Calculated properties

| formula | symmetry | case | method | remark | result | lab value |
|---|---|---|---|---|---|---|
| Mg3CoCl8 | R-3m | at 300 K | r2SCAN+U+rVV10 | - | wavenumber below which modes carry 50% of the heat in a polycrystal with 100 nm grains 68 cm-1; wavenumber below which modes carry 90% of the heat in a polycrystal with 100 nm grains 162 cm-1 | - |
| CrCl2 | Pnnm | - | AM05 | - | cell volume per atom 24 A^3/atom | volume = 23.00 Å³/atom (diffraction) |
| weberite-type La$_{3}$NbO$_{7}$ | Pnma, #62 | -2.4% biaxial strain in the (100) plane | r2SCAN meta-GGA | - | direction-averaged hole mass m$_{h}$ (harmonic mean) 2.121 m_0; energy relative to the unstrained structure 10.70 meV per atom; mean biaxial stress (tension positive) -4.839 GPa | - |
| BaPd2AuP | P4/nmm | - | r2SCAN meta-GGA | - | theoretical VBM–CBM gap 0.0 eV | - |
| amorphous B70Na30 oxide | - | - | r2SCAN+rVV10 | a learned potential made the glass | ⟨Z*⟩ of B 2.12 e; ⟨Z*⟩ of Na 1.09 e; ⟨Z*⟩ of O -1.51 e | - |
| Ga9 Hf2 Mg1 | P4/mmm, #123 | - | r2SCAN meta-GGA | - | PDOS(E$_{F}$) of hafnium 5d orbitals per eV per atom of Hf 0.61; PDOS(E$_{F}$) of gallium 4s orbitals per eV per atom of Ga 0.11; PDOS(E$_{F}$) of gallium 4p orbitals per eV per atom of Ga 0.24 | - |
| Ge1 Rh1 Zr4 | I422, #97 | - | r2SCAN+SOC | - | heat of formation -0.7 eV per atom | - |
| huntite-type YbAl$_{3}$(BO$_{3}$)$_{4}$ | - | - | r2SCAN meta-GGA | - | absolute difference between majority- and minority-spin VBM energies 0.04 eV; energy separation between the spin-up and spin-down conduction band minima 6.04 eV | - |
| Ba2 Bi1 Ca2 S1 Sb1 | I4mm, #107 | - | HSE06 hybrid DFT | - | cell parameter a 5.268 Å; lattice parameter c 18.12 Å; density 4.738 g/cc; mean nearest-neighbour (NN) spacing 3.025 Å; average Ba nearest-neighbor distance 3.140 Å | - |
| Mn1 Pd2 | Pnma, #62 | - | r2SCAN meta-GGA | - | largest local spin moment inside an integration sphere 4.16 Bohr magnetons; ΔE (lowest non-altermagnetic order minus lowest altermagnetic order) -56 meV per magnetic atom | ordered moment = 4 μB (orthorhombic, powder, for Mn, sample with 32 at% Mn, neutron diffraction) |
| Li1 Pb1 Rh1 Zr1 | F$\bar{4}$3m, #216 | - | PBEsol+DMFT | - | largest long-lived d-shell local moment in the paramagnetic state 0.000 Bohr magnetons; largest instantaneous d-electron local moment 1.186 Bohr magnetons | - |
| Ge3 Ta4 W1 | I4/mcm, #140 | - | r2SCAN meta-GGA | - | magnetic moment 0.0 μB/atom | - |
| I1 La2 O4 Tm1 | P4/mmm, #123 | - | SevenNet-l3i5 (machine-learned potential) | - | elastic tensor component C$_{44}$ 16.69 GPa; Hill-averaged Poisson ratio 0.291; speed of sound (longitudinal, polycrystalline) 4.062 km s⁻¹; polycrystalline transverse sound velocity 2.205 km s⁻¹; Debye temperature Θ$_{D}$ from the average sound velocity 270.6 K | - |
| P63/mmc YSF(10-10) on Ibam SiSe2(010) | - | - | r2SCAN+rVV10 with HSE06 band edges | - | VBO (film relative to the substrate) -0.93 eV; CBO (film relative to the substrate) -0.05 eV | - |
| In1 Sr1 Y1 | I4/mmm, #139 | - | r2SCAN meta-GGA | - | plasma frequency ω$_{p}$ 1.12 eV; rms electron group velocity at E$_{F}$ 2.66 ×10⁵ m/s; resistivity–mean free path product (ρλ) 121 ×10⁻¹⁶ Ω m²; minimum plasma frequency 0.59 eV; maximum Drude plasma frequency 1.31 eV; ρλ along the most favorable axis 94.5 ×10⁻¹⁶ Ω m² | - |
| Tl3SnBr6 | R-3 | - | r2SCAN+rVV10 | - | theoretical smallest direct gap including spin–orbit coupling (SOC) 0.76 eV | - |